First-principles data

With r²SCAN, we obtain for TiMo(PO4)3 (R-3, #148) (remark: the magnetic order is undecided) a maximum local magnetic moment of 0.53 μB, a magnetisation μ_0M of 0.05 T and an energy of the lowest non-ferromagnetic order relative to the ferromagnetic state of 1 meV per magnetic atom.

With r2SCAN+rVV10, we obtain for Ni2TeS2 (P3, #143) a maximum local magnetic moment of 0.35 μB, a magnetisation μ_0M of 0.01 T and an absolute value of the spin polarization at E_F of 21 %.

Calculations on Ti2MnFe3 (R-3m, #166) with r²SCAN yield a maximum local magnetic moment of 2.80 μB, a magnetisation μ_0M of 0.99 T and an absolute value of the spin polarization at E_F of 1 %.

Calculations on MnCoRhGa (F-43m, #216) with r²SCAN yield a maximum local magnetic moment of 3.67 μB, a magnetisation μ_0M of 0.00 T, an absolute value of the spin polarization at E_F of 0.00 % and an energy of the lowest non-ferromagnetic order relative to the ferromagnetic state of -4 meV per magnetic atom. Experiment gives MnCoRhGa (alloy, Fm-3m) a saturation moment per atom of 0.8475 μB (5 K, SQUID magnetometry).

With r2SCAN+U, we obtain for Zn2CoMnO4 (P3m1, #156) a maximum local magnetic moment of 3.96 μB, a magnetisation μ_0M of 0.00 T and an energy of the lowest non-ferromagnetic order relative to the ferromagnetic state of -100 meV per magnetic atom.

Calculations on CuGa2RhS5 (Cmcm, #63) with r2SCAN+rVV10 yield a maximum local magnetic moment of 0.45 μB, a magnetisation μ_0M of 0.04 T, an absolute value of the spin polarization at E_F of 63 % and an energy of the lowest non-ferromagnetic order relative to the ferromagnetic state of 5 meV per magnetic atom.

With r²SCAN, we obtain for Mn4SiSe2 (I4/mmm, #139) a maximum local magnetic moment of 3.96 μB, a magnetisation μ_0M of 0.00 T and an energy of the lowest non-ferromagnetic order relative to the ferromagnetic state of -344 meV per magnetic atom.

Calculations on Y2FeNi9 (Immm, #71) with r²SCAN yield a maximum local magnetic moment of 2.96 μB, a magnetisation μ_0M of 0.44 T, an absolute value of the spin polarization at E_F of 53 % and an energy of the lowest non-ferromagnetic order relative to the ferromagnetic state of 29 meV per magnetic atom.